Computed values

Formula	Symmetry	Case	observed	Functional	Remark	Result
Na₃Ba₃As₂P	#189	-	-	r²SCAN+rVV10	-	average volume per atom 29.3 A^3/atom
Cm(NO₃)(SO₄)·3H₂O	#11	-	-	r²SCAN+rVV10	-	average volume of nitrogen atoms by Bader partitioning 5.6 Å³; average volume of hydrogen atoms by Bader partitioning 1.8 Å³; average Bader volume of Cm 16.1 Å³; average volume of sulfur atoms by Bader partitioning 3.5 Å³; average volume of oxygen atoms by Bader partitioning 15.1 Å³
MgPtGe	#62	-	-	DFT-r2SCAN	-	average Bader charge of Mg 1.63 e; average Bader charge of Pt -1.77 e; average Bader charge of Ge 0.14 e
perovskite Mn₂FeSbO₆	-	-	-	Boltzmann equation in r²SCAN+U	without scattering by spins	κL,max/κL,min at room temperature from the r²SCAN+U phonon BTE 1.12; lattice thermal conductivity along the least conductive direction at room temperature (BTE, r2SCAN+U) 3.22 W m⁻¹ K⁻¹; orientation-averaged phonon thermal conductivity at room temperature from r²SCAN+U Boltzmann transport calculations 3.43 W m⁻¹ K⁻¹
TaNb₄Se₂S₂(001)	#12	20.8 Å film	-	BEEF-vdW	-	density of states within about 0.2 eV of the Fermi energy 0.505 states/eV per atom
FeSi₆₄	#215	-	-	DFT-r2SCAN	-	spacing between the uppermost valence band and the next one of like spin 0.00 eV
Tb₃Zn₁₁	#71	-	-	DFT-r2SCAN	-	elastic modulus c11 167 GPa; elastic modulus c12 73.1 GPa; elastic modulus c13 26.2 GPa; elastic modulus c22 111 GPa; elastic modulus c23 68.8 GPa; elastic modulus c33 155 GPa
AgHg₂InTe₄	#121	-	-	r²SCAN+rVV10	-	rms vibrational amplitude of silver along a single axis at T = 0 K 0.055 Å; rms vibrational amplitude of mercury along a single axis at T = 0 K 0.049 Å; rms vibrational amplitude of indium along a single axis at T = 0 K 0.045 Å; rms vibrational amplitude of tellurium along a single axis at T = 0 K 0.043 Å
Y₂Hf₂O₅Se₂	#139	-	-	r²SCAN+rVV10	-	elastic shear modulus 57 GPa; modulus of elasticity 149 GPa
GaMnIr₂	#123	spins parallel	-	DFT-PBEsol	-	a 4.232 Å; unit-cell edge length c 3.035 Å; crystal density 15.55 g/cm3; ⟨dNN⟩ 2.604 Å
Ca₂Cu₂BiAs	#187	-	-	HISS	doubtful	calculated energy gap 0.42 eV
Sc₂HfNi₄Si₄	#71	-	-	DFT-r2SCAN	-	PDOS(EF) of scandium 3d orbitals per eV per atom of Sc 0.55; PDOS(EF) of hafnium 5d orbitals per eV per atom of Hf 0.94; PDOS(EF) of nickel 3d orbitals per eV per atom of Ni 0.69; PDOS(EF) of silicon 3p orbitals per eV per atom of Si 0.30
BaHgO2	R-3m	-	-	mBEEF	doubtful: it includes the strain energy of another functional's geometry	formation energy -1.89 eV per atom
ZrCuSi	#62	-	-	DFT-r2SCAN	-	elongation of the Wulff shape 1; flatness of the Wulff construction 1.053; percentage area of the main crystallographic form in the equilibrium habit 23 %; Wulff-averaged surface energy 1.96 J m-2; energy of formation for a particle 5 nanometres in size -0.473 eV per atom; particle sphericity from the Wulff construction 0.96
Ga₇P₆As	#160	Ga_P⁰ center (site 1 of 6), 42-atom cell, from the pure elements	-	PET-MAD-S 1.6 (machine-learned potential)	-	ΔEf 2.59 eV
C₉H₇NO₂	#4	-	-	r²SCAN+rVV10	-	a-axis hole effective mass 1.4 m_e; hole mass along the b-axis 18 m_e
Ga₆P₄SbAs	#21	on the lattice of In6P4SbAs	-	B3LYP	-	calculated Eg^dir 0.417 eV
Ca3H5Br	Cmcm	-	-	DFT-r2SCAN	-	average volume of calcium atoms by Bader partitioning 13.3 Å³; average volume of hydrogen atoms by Bader partitioning 10.8 Å³; average volume of bromine atoms by Bader partitioning 33.1 Å³
LiCr₂AsO₆	#146	-	-	r²SCAN+U	-	magnitude of CQ(As) 8.72 MHz; highest nuclear quadrupole resonance frequency of arsenic 4.36 MHz
CaFe₂(P₂O₇)₂	#2	-	-	r²SCAN+U	-	elastic modulus c44 55.3 GPa; elastic modulus c55 65.9 GPa; elastic modulus c66 35.7 GPa; elastic modulus c14 5.4 GPa; elastic modulus c15 -26.5 GPa; elastic modulus c16 14.5 GPa
BiScIrO₆	#163	-	-	DFT-r2SCAN	-	rms vibrational amplitude of bismuth along a single axis at T = 0 K 0.034 Å; rms vibrational amplitude of scandium along a single axis at T = 0 K 0.044 Å; rms vibrational amplitude of iridium along a single axis at T = 0 K 0.027 Å; rms vibrational amplitude of oxygen along a single axis at T = 0 K 0.058 Å
Be₂GeSiN₄	#82	C_N center	-	the study of a defect in DD-RSH-CAM (with r²SCAN's lattice and size correction)	-	donor level below the CBM (DD-RSH-CAM) 4.29 eV; defect acceptor level above the VBM (DD-RSH-CAM) 2.40 eV; DD-RSH-CAM depth of the defect's deepest level from the nearer band edge 2.40 eV
Rb₂PbO₃	#36	-	-	r²SCAN shifted to the HSE06 gap	-	refractive index n along [100] at λ = 589 nm 1.93; refractive index n along [010] at λ = 589 nm 1.96; refractive index nc at 589 nm 2.02
Ag₂HgSnS₂Se₂	#42	+2.4% biaxial strain in the (001) plane	-	DFT-r2SCAN	-	E_strain 3.755 meV per atom; average in-plane normal stress (+ tensile, − compressive) 0.934 GPa
LuWO4	P2/c	-	-	DFT-r2SCAN	-	a 5.048 Å; b-axis lattice constant 5.502 Å; unit-cell edge length c 5.143 Å; crystal density 9.925 g/cm3; ⟨dNN⟩ 1.955 Å; conventional unit cell angle β 97.91 °
NbW	#67	-	-	DFT-r2SCAN	-	density of states within about 0.2 eV of the Fermi energy 0.648 states/eV per atom; average vF 6.007 10⁵ m/s; unscreened plasma energy averaged over polarisation directions 7.122 eV; bulk resistivity × MFP, directional mean 7.684 10⁻¹⁶ Ω m²; energy relative to the Cmmm phase 4.88 meV per atom
YMg₂Ag₂Sn₂	#166	-	-	DFT-r2SCAN	-	Sn-site Vzz 5.02 ×10²¹ V/m²; (Vxx − Vyy)/Vzz at the Sn site 0.00
ZrSnS₃	#62	Zr_Sn center	-	r²SCAN+rVV10 with HSE06 band edges	further charges may be stable	no-phonon line energy for hole trapping by the defect in charge state +1 1.00 eV; lattice relaxation energy for hole capture by the +1 charge state 0.34 eV; average phonon energy for hole capture in charge state +1 30 meV; lower-bound Huang-Rhys factor for capture of a hole by the defect with charge +1 11.4; classical activation barrier to radiationless hole capture at a centre of charge +1 0.32 eV; peak photon energy emitted if hole capture by the +1 charge state is radiative 0.66 eV
Mg₂PdCuGa₄	#38	-	-	DFT-r2SCAN	metallic, and in good metals electrons carry most of the heat	Pugh's ratio B/G 2.23; longitudinal sound velocity vL 4.79 km/s; transverse elastic wave velocity vt 2.54 km/s; Debye sound velocity vD 2.84 km/s; Debye characteristic temperature 333 K; amorphous limit of the lattice thermal conductivity 0.85 W m⁻¹ K⁻¹
Hf2InAl	P4/mmm	-	-	DFT-r2SCAN	-	elastic modulus c11 199 GPa; elastic modulus c12 69.5 GPa; elastic modulus c13 71.3 GPa; elastic modulus c33 180 GPa; elastic modulus c44 82.2 GPa; elastic modulus c66 33.1 GPa
CsCuZrS₃	#63	on the r2SCAN structure	band gap = 1.42 eV (diffuse reflectance)	PBE0	-	calculated energy gap 2.21 eV
Sr₃ZnSn₃	#12	-	-	DFT-r2SCAN	-	Zn-site Vzz -1.88 ×10²¹ V/m²; (Vxx − Vyy)/Vzz at the Zn site 0.38; magnitude of CQ(Zn) 5.55 MHz; highest nuclear quadrupole resonance frequency of zinc 1.62 MHz